Calculated properties

With r2SCAN meta-GGA, we obtain for AgZn₂GaS₄ (space group No. 121) a refractive index for light polarized perpendicular to the c axis of 2.424 and a refractive index nc (E ∥ c) of 2.405.

Calculations on MoTe₂ (space group No. 187) with r2SCAN and r2SCAN+rVV10 yield a refractive index for light polarized perpendicular to the c axis of 4.256 and a refractive index nc (E ∥ c) of 2.653. Experimentally, MoTe2 (2H, P63/mmc) has a refractive index of 4.84 (at 1550 nm, in the basal plane, spectroscopic ellipsometry) and a refractive index of 3.3 (at 1550 nm, along c, spectroscopic ellipsometry).